1. Ga2Se2Te (space group I4_1md, #109), (001) in-plane biaxial strain of -0.75%: DFT-LDA volume 27.2 Å³ per atom [experiment: unstrained Ga2Se2Te (I41md): volume = 28.26 Å³/atom (diffraction)]
2. In2GdO4 (space group P31m, #157): r2SCAN meta-GGA volume 14.9 Å³ per atom
3. Al3CuNi2 (space group P3m1, #156): DFT (PBEsol) volume 12.8 Å³ per atom
4. Ni7Fe (space group Fm-3m, #225): BEEF-vdW volume 11.1 Å³ per atom
5. SnZrHf2Te6S2 (space group P2/m, #10): r2SCAN+rVV10 volume 30.1 Å³ per atom
6. InMn2N (space group Cmcm, #63): r2SCAN meta-GGA volume 14.8 Å³ per atom
7. In2Te5 (space group C2/m, #12): HSE06+D3(BJ) volume 31.8 Å³ per atom [experiment: In2Te5 (C2/c): volume = 35.19 Å³/atom (diffraction)]
8. Ba3AlAs3 (space group Pnma): r2SCAN+rVV10 volume 31.9 Å³ per atom [experiment: Ba3AlAs3 (Cmce): volume = 32.33 Å³/atom (200 K, diffraction)]
9. FrCuF3 (space group I4/mcm): r2SCAN meta-GGA volume 17.5 Å³ per atom
10. TiHfCa2O6 (space group I4/m, #87), under uniaxial strain of +0.8% in the [100] direction: vdW-DF2 volume 12.8 Å³ per atom
11. Cu5Ni (space group P-3m1, #164): MACE-MPA-0 (machine-learned potential) volume 11.8 Å³ per atom
12. Au2Mo3Si6 (space group I4/mmm, #139): r2SCAN meta-GGA volume 14.3 Å³ per atom
13. Au9Pd3La (space group C2/m, #12): r2SCAN meta-GGA volume 18.6 Å³ per atom
14. Ni2CoNb3Si3 (space group P3m1, #156): SevenNet-0 (machine-learned potential) volume 15.2 Å³ per atom
15. AgCaBaIO6 (space group Pc, #7): HSE06 hybrid DFT volume 14.7 Å³ per atom
16. Sc12Co6Sn (space group Im-3): r2SCAN meta-GGA volume 19.1 Å³ per atom
17. ZnGeB2O6 (space group R-3, #148): r2SCAN meta-GGA volume 8.7 Å³ per atom
18. Hg2Rb2Te2Se (space group C2/m, #12): r2SCAN+rVV10 volume 36.1 Å³ per atom
19. InBi2Se4I (space group Cmcm, #63): r2SCAN+rVV10 volume 29.6 Å³ per atom
20. Cu2Tl2GeTe4 (space group Fmm2, #42): r2SCAN+rVV10 volume 27.2 Å³ per atom
21. ZnMgSi2P4 (space group C2, #5): r2SCAN+rVV10 volume 19.8 Å³ per atom
22. Cd2MgSSe2 (space group Imm2, #44): r2SCAN meta-GGA volume 26.7 Å³ per atom
23. ZnCa (space group Pnma, #62): optPBE-vdW volume 26.5 Å³ per atom
24. Ca0.75Sr0.25SiO3 (space group P-1, #2), substitutionally disordered alloy: r2SCAN meta-GGA volume 12.9 Å³ per atom
25. TaCu2LiSeS3 (space group Cm, #8): MACE-MPA-0 (machine-learned potential) volume 24.4 Å³ per atom
26. InSbO3 (space group P4_1, #76): r2SCAN+rVV10 volume 15.5 Å³ per atom
27. Ti4InPbN2 (space group P-6m2), -3.6% biaxial strain in the (0001) plane: DFT (PBEsol) volume 14.0 Å³ per atom
28. Ca2YZn6 (space group P6/mmm): r2SCAN meta-GGA volume 20.9 Å³ per atom
29. hcp Ga (space group P6_3/mmc, #194): r2SCAN meta-GGA volume 17.9 Å³ per atom [experiment: Ga (Cmcm): volume = 18.63 Å³/atom (220 K, diffraction)]
30. Au5AgCu6 (space group Cmmm, #65): r2SCAN meta-GGA volume 14.5 Å³ per atom
31. GaZnU (space group P6_3/mmc, #194): HSE06 hybrid DFT (remark: doubtful) volume 18.9 Å³ per atom
32. NaK2P (space group Cmcm, #63): DFT (PBEsol) volume 29.8 Å³ per atom